{"formula": "Ta4Nb2C3P3", "sg": "C2/c", "xc": "r2SCAN", "occupation n_3p per P atom": 3.7, "band center ε_3p − EF of occupied P states [eV]": -4.58}
{"formula": "K3La2CeS6 (potassium lanthanum cerium sulfide)", "sg": "C2/m", "xc": "HSE06", "calculated band gap [eV]": 3.0}
{"formula": "Ge/Si0.375Ge0.53125Sn0.09375 heterostructure, (001) orientation, at the in-plane lattice constant of Ge", "xc": "HSE06+SOC", "barrier height for electrons going from the first layer to the second layer [eV]": -0.0720, "barrier height for holes going from the first layer to the second layer [eV]": 0.139, "calculated Eg(first layer) [eV]": 0.716, "calculated Eg(second layer) [eV]": 0.783}
{"formula": "NiSnO2", "sg": "P63/mmc", "xc": "MVS", "remark": "not the ground state", "electronic DOS in a window of about ±0.2 eV centered on the Fermi energy [states/eV per atom]": 0.418, "spin polarization ratio near the Fermi energy [%]": 51.51, "largest single-site spin moment (m_max) [μB]": 1.563}
{"formula": "K3B6O10Cl", "sg": "R3m", "xc": "PBE0", "a-axis length [Å]": 10.070, "lattice parameter c [Å]": 8.973, "lab value": "a = 10.075, c = 8.864 Å (296 K, diffraction)"}
{"formula": "a-In0.09Se0.91", "xc": "r2SCAN+rVV10", "remark": "a learned potential made the glass; its conductivities tend to be high", "Cahill-Pohl minimum thermal conductivity at room temperature [W m-1 K-1]": 0.24, "Cahill-Pohl minimum thermal conductivity at high temperature [W m-1 K-1]": 0.24, "longitudinal sound speed cL [km/s]": 2.08, "shear wave velocity [km/s]": 1.10}
{"formula": "Na2AgTiF8 (sodium silver titanium fluoride)", "sg": "Cmmm", "xc": "r2SCAN", "occupation n_4d per Ag atom": 9.3, "Ag 4d-band center vs. VBM (occupied states) [eV]": -2.15, "occupation n_3d per Ti atom": 1.7, "Ti 3d-band center vs. VBM (occupied states) [eV]": -4.33, "occupation n_2p per F atom": 5.6, "F 2p-band center vs. VBM (occupied states) [eV]": -2.90}
{"formula": "Ca2CoSbO6", "sg": "P21/m", "xc": "r2SCAN+U", "energy above the convex hull [meV atom⁻¹]": 41, "crystallographic density Dx [g/cm³]": 5.11, "DFT+SOC formation energy [eV per atom]": -2.292}